Calculated properties

* monoclinic PtNi3Si4 (P21/m): r2SCAN bulk modulus 184 GPa
* a-Zn0.69Hf0.26Si0.05O1.31: r2SCAN+rVV10 (remark: a learned potential made the glass) harmonic heat capacity (100 K) 0.186 J/(g K), harmonic heat capacity (150 K) 0.263 J/(g K), harmonic heat capacity (200 K) 0.321 J/(g K), harmonic heat capacity (250 K) 0.364 J/(g K), harmonic heat capacity (300 K) 0.395 J/(g K), harmonic heat capacity (400 K) 0.434 J/(g K)
* trigonal Zr4Sc3CsN8 (P3m1): r2SCAN, for its lowest face surface energy 0.04 J/m²
* tetragonal Sn4Au3CuLa2 (P-4m2): LDA density of states within about 0.2 eV of the Fermi level 0.399 states/eV per atom
* RbTl2Br4 (P2/m): r2SCAN+rVV10 energy above hull 121 meV/atom, cohesive energy 2.69 eV/atom, density 4.59 g/cm³, formation energy with spin-orbit coupling -1.007 eV/atom
* rhombohedral TlGa5InSb7 (R3m): PBEsol bulk modulus 47 GPa
* orthorhombic PuCsTeO6 (Imma): HSE06 calculated band gap 2.19 eV
* rhombohedral Mg2BrCl3 (R-3m), Mg_i defect: HSE06 (remark: further charges may be stable) transition level above valence band (+2/+1) 4.90 eV, transition level below conduction band (+2/+1) 1.62 eV, transition level above valence band (+1/0) 5.52 eV, transition level below conduction band (+1/0) 1.00 eV
* hexagonal Ga3Dy (P63/mmc): r2SCAN volume 18.9 Å³/atom; vs experiment: Ga3Dy (Pm-3m): volume 19.48 Å³/atom (diffraction)
* cubic RhFeSr2O6 (Fm-3m): r2SCAN+U permittivity at 633 nm (ε1) 3.6, permittivity at 633 nm (ε2) 4.0
* monoclinic BS2 (P21/c), P_S defect, site 4e at 0.39 0.74 0.78: r2SCAN+rVV10 with HSE06 band edges emission width at 300 K (hole capture at charge -1) 0.28 eV
* triclinic AgCaF5 (P-1): r2SCAN mean Bader basin volume (Ag) 13.0 Å³, mean Bader basin volume (Ca) 12.2 Å³, mean Bader basin volume (F) 16.7 Å³
* monoclinic Ga2CuLiSe3S (Cm): r2SCAN+D3(BJ)-ATM volume 21.1 Å³/atom
* orthorhombic ZrSc2P3 (Pnma): r2SCAN absorption of a small sphere in water (400 to 700 nm) 12 μm²/μm³, absorption of a small sphere in water (700 to 1350 nm) 11 μm²/μm³
* monoclinic HgMg2Te3 (Cc), Te_i defect: r2SCAN+rVV10 with HSE06 band edges (remark: further charges may be stable) zero phonon line (electron capture at charge +2) 1.66 eV, relaxation energy (electron capture at charge +2) 0.66 eV, emission peak if radiative (electron capture at charge +2) 1.00 eV, emission width at 300 K (electron capture at charge +2) 0.44 eV
* P4mm PbTiO3(100) deposited on P21/c As2Se3(010): r2SCAN+rVV10 with HSE06 band edges valence offset (film less substrate) 0.13 eV, conduction offset (film less substrate) 1.02 eV
* Fr2KI3 (P-3m1): r2SCAN+rVV10 shifted to the HSE06 gap onset of direct absorption at 1 per μm 4.63 eV, calculated onset above band gap 0.04 eV, onset of direct absorption at 10 per μm 5.39 eV, direct absorption at 589 nm 0.00 per μm, efficiency of an ideal solar cell 0.5 μm thick by direct absorption 0.0 %
* orthorhombic AlIn4Sb5 (Imm2): LDA volume 32.6 Å³/atom
* orthorhombic Ca5Ge2As6 (Pbam): r2SCAN elastic constant (C44) 29.9 GPa, elastic constant (C55) 18.6 GPa, elastic constant (C66) 40.8 GPa
* orthorhombic GaCu2Sr (Pmmn): r2SCAN unscreened plasma energy of free electrons 4.70 eV, least unscreened plasma energy over polarisations 1.93 eV, lowest plasmon 3.27 eV, width of clear window above plasmon 0.00 eV, plasmonic quality −ε1/ε2 at 633 nm 0.88, sunlight absorbed by an opaque piece 33 %
* monoclinic GdNa3I2Br4 (C2): r2SCAN+rVV10 calculated least direct gap 2.78 eV, calculated band gap with spin-orbit coupling 2.41 eV
* hexagonal MgCN2 (P63/mmc), Cu_Mg defect: r2SCAN with HSE06 band edges transition level above valence band (+1/0) 0.76 eV, transition level below conduction band (+1/0) 4.21 eV, transition level above valence band (0/-1) 2.26 eV, transition level below conduction band (0/-1) 2.71 eV
* TiTaNb6 (Amm2): r2SCAN elastic constant (C44) 35.5 GPa, elastic constant (C55) 52.6 GPa, elastic constant (C66) 17.6 GPa
* delafossite CoPdO2 (R-3m), +3.6% shear strain between [11-20] and [0001]: PBEsol+DMFT largest lasting moment of a d shell in the paramagnet 0.049 μB, largest instantaneous moment of a d shell 1.031 μB, mass enhancement of the quasiparticles 1.220